Calculated properties

With r²SCAN, we obtain for hexagonal GaFe3Nb2 [#194] an average net Bader charge per Nb atom of 0.82 e, an average net Bader charge per Fe atom of -0.38 e and an average net Bader charge per Ga atom of -0.50 e.
With GGA-PBEsol, we obtain for ScCoIr2B2 [Cccm] (+2% biaxial strain in the (010) plane) a DOS within ~0.4 eV of E_F of 0.474 states/eV per atom, an E(ε) − E(0) of 13.58 meV per atom and a mean in-plane stress (negative in compression) of 8.880 GPa.
With r²SCAN, we obtain for tetragonal Zn3CuBa2Ge4 [#115] a bulk resistivity times mean free path along the axis where the product is largest of 39.7 ×10⁻¹⁶ Ω m².
Calculations on monoclinic SnCuLaS3 [#11] with r²SCAN yield an electron effective mass along b of 0.47 m0, an electron effective mass along the a axis of 0.77 m0 and an effective electron mass along c* of 3.2 m0.
Calculations on hexagonal InY3N2 [#194] with GGA-PBEsol yield a DOS within ~0.4 eV of E_F of 0.412 states/eV per atom.
Calculations on cubic PdMnSb6 [#201] (double counting: fixed, kelvin: 600) with PBEsol+DMFT at 600 K with a fixed double counting, paramagnetic yield an E_g (DMFT, paramagnetic) of 0.0 eV, a largest long-lived local moment along one axis in paramagnetic DMFT of 2.20 μB and a largest unscreened (instantaneous) local moment along one axis within DMFT of 2.76 μB.
Calculations on Ruddlesden-Popper Zr2Ba3S7 [#136] with r2SCAN+rVV10 yield a Ba 5p electron count per atom (filled states) of 6.0, a band center ε_5p − E_VBM of occupied Ba states of -12.16 eV, a Zr 4d electron count per atom (filled states) of 2.7, a S 3p electron count per atom (filled states) of 5.0 and a band center ε_3p − E_VBM of occupied S states of -1.86 eV.
Calculations on orthorhombic Bi2Sn3 [#71] with r2SCAN+rVV10 yield an average Bader volume of Sn of 27.6 Å³ and an average Bader volume of Bi of 32.3 Å³.
With r²SCAN, we obtain for Pd2GaTe [P21/c] a palladium 4d density of states at the Fermi energy per eV per palladium atom of 0.23, a gallium 4s density of states at the Fermi energy per eV per gallium atom of 0.10, a gallium 4p density of states at the Fermi energy per eV per gallium atom of 0.26, a tellurium 5s density of states at the Fermi energy per eV per tellurium atom of 0.031 and a tellurium 5p density of states at the Fermi energy per eV per tellurium atom of 0.37.
Calculations on tetragonal Ni2TiSiGe [#123] (2/2 superlattice) with GGA-PBEsol yield an average volume per atom of 13.1 Å3/atom.
Calculations on cubic Nb (niobium metal) [#227] with PBEsol+DMFT yield a largest long-lived d-shell local moment in the paramagnetic state of 0.103 μB, a largest instantaneous d-shell magnetic moment of 1.772 μB and a mass enhancement factor of 1.106.
With r2SCAN+rVV10 with HSE06 band edges, we obtain for Sb on Se's site in BiSe2 [C2/m] (site 4i at 0.39 0 0.93, in the growth that favours it most) (remark: further charges may be stable) a formation energy in the +3 charge state with the Fermi level at the valence band maximum of 0.14 eV, a formation energy in the +2 charge state with the Fermi level at the valence band maximum of 1.11 eV, a formation energy in the +1 charge state with the Fermi level at the valence band maximum of 1.41 eV and a formation energy in the -1 charge state with the Fermi level at the valence band maximum of 2.15 eV.
With r2SCAN with spin–orbit coupling, we obtain for C12H12N6O4 [P-1] an energy separation of the spin-split valence bands of 0.00 meV, a valence-band spin-splitting coefficient α of 0.00 eV Å, a spin-splitting energy ΔE (CB) of 0.00 meV and a spin-splitting strength α in the conduction band of 0.00 eV Å.
Calculations on beta′-MoO3 [P21/c] with r²SCAN yield a convex hull distance ΔE_hull of 0.0 meV per atom, an E_coh of 5.61 eV/atom and a mass density of 4.46 g/cc. Measurements on MoO3 (Pnma) find a density of 4.696 g/cm³ (299 K). Measurements on MoO3 (rhombic, Pnma) find a cohesive energy of 5.5367 eV per atom (0 K).
Calculations on monoclinic PtCoNd2O6 [#14] with r2SCAN+U and HSE06 yield a high-frequency dielectric constant ε_∞ of 5.34, a lattice contribution to the static dielectric constant of 9.89, a refractive index of 2.31, an optical anisotropy Δn of 0.047, a normal-incidence reflectance below the band gap of 0.157 and an electronic polarizability volume of 17.4 Å³ per formula unit.
With r²SCAN, we obtain for orthorhombic UFeSe3 [#63] an EFG V_zz (Fe) of 11.3 ×10²¹ V/m² and an asymmetry parameter η of the Fe EFG tensor of 0.36.
Calculations on orthorhombic Zn2NiCo [#65] with r²SCAN yield an interband ε_2 at 0.5 eV of 29, an interband ε_2 at 0.75 eV of 31, an interband ε_2 at 1 eV of 33, an interband ε_2 at 1.25 eV of 32, an interband ε_2 at 1.5 eV of 28 and an interband ε_2 at 2 eV of 20.
With r²SCAN, we obtain for monoclinic Ag3PtCa4 [#6] a width of the hyperbolic region of 0.00 eV and a mean interband ε″ (800–2500 nm) of 30.
Calculations on orthorhombic ordered Sn0.5Si0.5C3 [#38] with TASK yield a computed band-gap energy of 0.00 eV.
With r2SCAN+rVV10 with HSE06 band edges, we obtain for WS2 monolayer supported on CoSi2(110) (remark: this method failed a lab check: a barrier's change between two contacts, against spectra) a Schottky barrier Φ_n of 0.846 eV and a Schottky barrier Φ_p of 1.22 eV.
With r2SCAN+rVV10, we obtain for triclinic C10H15LiO2S [#2] a shear modulus of 3.9 GPa, an E-modulus of 10.4 GPa, a Poisson's ratio ν of 0.34, a mass density of 1.31 g/cc, a bulk modulus of 10.1 GPa and an elastic anisotropy (universal index) of 8.5.
Calculations on interstitial Si (Si(i)) in barium tetragermanate-type BaSi4O9 [#150] (at the allowed chemical potentials that minimize its formation energy) with r2SCAN with HSE06 band edges yield a formation energy in the +4 charge state with the Fermi level at the valence band maximum of -10.19 eV, a formation energy in the +3 charge state with the Fermi level at the valence band maximum of -6.35 eV, a formation energy in the +2 charge state with the Fermi level at the valence band maximum of -2.40 eV, a formation energy in the +1 charge state with the Fermi level at the valence band maximum of 2.19 eV, a formation energy in the 0 charge state with the Fermi level at the valence band maximum of 6.31 eV and a formation energy in the -1 charge state with the Fermi level at the valence band maximum of 11.20 eV.
Calculations on WTe2 [Pmn21] (at 600 K) with r2SCAN+rVV10 yield a κ_L of 4.6 W/mK, a lattice contribution to thermal conductivity in the isotopically pure limit of 4.6 W/mK, a κ_lat (grain size 100 nm) of 3.1 W/mK, a lattice thermal diffusivity of 2.9 mm²/s, a ρc_v of 1.56 MJ/(m³ K) and a heat-capacity-weighted anharmonic phonon linewidth as a percentage of frequency of 1.4.
Calculations on Ga2Si2O7 [C2/c] with HSE yield an average volume per atom of 11.1 Å3/atom.
Calculations on gamma-manganese(II) sulfide [#186] with r²SCAN yield a convex hull distance ΔE_hull of 0.0 meV per atom, an E_coh of 4.21 eV/atom and a mass density of 3.38 g/cc. In the lab, it shows a density of 3.248 g/cm³ (wurtzite). In the lab, MnS (Fm-3m) shows a cohesive energy of 773.7 kJ/mol (298 K).
Calculations on orthorhombic CrTiP [#62] with r²SCAN yield an average volume per atom of 13.3 Å3/atom. Experimentally, CrTiP (P-62m) has a volume of 12.96 Å³/atom (diffraction).
With r2SCAN+rVV10, harmonic, we obtain for TlSe-type thallium indium disulfide a softest optical mode frequency at the Γ point (r2SCAN, negative for an unstable mode) of 16 cm⁻¹, a r2SCAN maximum zone-center phonon frequency without the nonanalytic correction of 341 cm⁻¹, a r2SCAN frequency of the softest cell-doubling mode (imaginary shown as negative) of 9 cm⁻¹, a wavenumber of the largest imaginary mode at the r²SCAN level (written as negative, 0 if absent) of 0 cm⁻¹, a maximum phonon frequency (r2SCAN) of 341 cm⁻¹ and an average phonon frequency ⟨ω⟩ calculated with r2SCAN of 149 cm⁻¹.
Calculations on the Au/O-terminated diamond(110) metal-semiconductor junction with r2SCAN with HSE06 band edges (remark: this method failed its lab check) yield a Schottky barrier Φ_n of 2.05 eV and a Schottky barrier Φ_p of 3.24 eV.
Calculations on RuO2(110) [P42/mnm] on a MoB2(10-14) [R-3m] substrate with r2SCAN+rVV10 yield an interface separation energy of 3.12 J/m², a shortest interfacial contact distance of 1.38 Å and an interfacial contact potential of 0.65 eV.
With HISS, we obtain for Lu incorporated on the Y sublattice (LuY) in monoclinic Al11RuY [#12] (site fraction 1/4) a DOS within ~0.4 eV of E_F of 0.328 states/eV per atom.
With r²SCAN, we obtain for hexagonal Al3RhRu2Sc3 [#189] an average Bader volume of Sc of 10.9 Å³, an average Bader volume of Ru of 30.2 Å³, an average Bader volume of Rh of 31.1 Å³ and an average Bader volume of Al of 9.1 Å³.
Calculations on monoclinic USc2K2Se6 [#12] with r2SCAN+rVV10 shifted to the HSE06 gap yield a refractive index at 589 nm normal to the ab plane of 2.21, a refractive index at 589 nm in a direction 16° from the b axis of 2.51 and a 589 nm refractive index along an indicatrix axis inclined at 16° to a of 2.53.